Simulation summary

With HSE, we obtain for Mo2Re3O2N8H5 (Cm, No. 8) a calculated energy gap of 0.95 eV. Calculations on Mg3CdTe4 (P-43m) (at 4 GPa) with PBEsol+D3 yield a calculated energy gap of 2.03 eV. When Mg3CdTe4 (alloy, F-43m) is measured, the band gap is 2.8 eV (film). With r²SCAN, we obtain for V5W2Cr (I4/mmm, No. 139) a calculated energy gap of 0.00 eV. With HSE, we obtain for K3Cu2InF9 (C2/m, No. 12) a calculated energy gap of 0.00 eV. With HISS+SOC, we obtain for ZnIn2SnSb4 (I-42m, No. 121) a calculated energy gap of 0.33 eV. Calculations on IrTe6Br3 (R-3c, No. 167) with HSE yield a calculated energy gap of 1.67 eV. Calculations on NaAgBe2F6 (C2/c, No. 15) with HSE yield a calculated energy gap of 5.32 eV. With r²SCAN, we obtain for Tl2TiGe3O9 (P63/m) a calculated energy gap of 3.11 eV. With PBE0, we obtain for rock-salt CaTe (Fm-3m, No. 225) (+4.5% biaxial (110) strain at constant perpendicular cell length) a calculated energy gap of 3.13 eV. Measurements on unstrained CaTe (Fm-3m) find an optical gap of 4.1 eV. With HSE, we obtain for BaYInO4 (P2_1/c, No. 14) a calculated energy gap of 4.19 eV. With HSE, we obtain for Ni2CrV3(PO4)6 (P1) a calculated energy gap of 1.49 eV. With HSE, we obtain for Rb2SiTeSe2 (C2/m, No. 12) a calculated energy gap of 2.38 eV. Calculations on full-Heusler Co2FeGe with HSE yield a calculated energy gap of 0.00 eV. With HSE, we obtain for YAg6F12 (R-3, No. 148) a calculated energy gap of 0.29 eV. With HSE, we obtain for CoAs2O4 (P4_2/m, No. 84) a calculated energy gap of 3.79 eV. Calculations on Cd2Hg2S3Se (Amm2) with vdW-DF3-opt2 yield a calculated energy gap of 0.00 eV. With GW (G₀W₀@r²SCAN), we obtain for CaAs2O6 (P-31m, No. 162) a calculated energy gap of 6.66 eV. Calculations on C8H20N2O2S (C2/c, No. 15) with HSE yield a calculated energy gap of 6.92 eV. With r²SCAN, we obtain for Rb3KCa2Pb2 (Pm) (+1.5% biaxial strain in the (100) plane) a calculated energy gap of 0.00 eV. With r²SCAN+SOC, we obtain for WRu4NiAl2 (R-3m) (+2.4% biaxial strain in the (10-10) plane) a calculated energy gap of 0.00 eV. Calculations on YGaS3 (Ama2, No. 40) with GW (G₀W₀@r²SCAN) yield a calculated energy gap of 3.47 eV. Calculations on LiBa4BiTe3 (Pbcm, No. 57) with HSE yield a calculated energy gap of 1.62 eV. Calculations on GdNi4As2 (P42/mnm) with HSE12s yield a calculated energy gap of 0.00 eV. With HSE12, we obtain for CaMgGa3 (I-4m2, No. 119) (in the CaZnGa3 lattice) a calculated energy gap of 0.00 eV. With HSE, we obtain for K2Pt(CN)4 (Pccn, No. 56) a calculated energy gap of 3.19 eV. Calculations on Hf2Si3C4Ge (R3m, No. 160) (at 6 GPa) with MS-B86bl yield a calculated energy gap of 0.00 eV. Calculations on MgHfO3 (Pnma, No. 62) with HSE yield a calculated energy gap of 6.09 eV. With r²SCAN, we obtain for Ti4GaAs (P4/mcc, No. 124) a calculated energy gap of 0.00 eV. With HSE, we obtain for C8H7ClO3 (P2_1, No. 4) a calculated energy gap of 4.96 eV. Calculations on BaZnGa3 (I4mm, No. 107) with HSE yield a calculated energy gap of 0.00 eV. With r²SCAN, we obtain for Y3ScFe8 (R3m, No. 160) a calculated energy gap of 0.00 eV. With HSE, we obtain for BeZn4Te5 (I-4, No. 82) (in the BeCd4Te5 lattice) a calculated energy gap of 1.88 eV.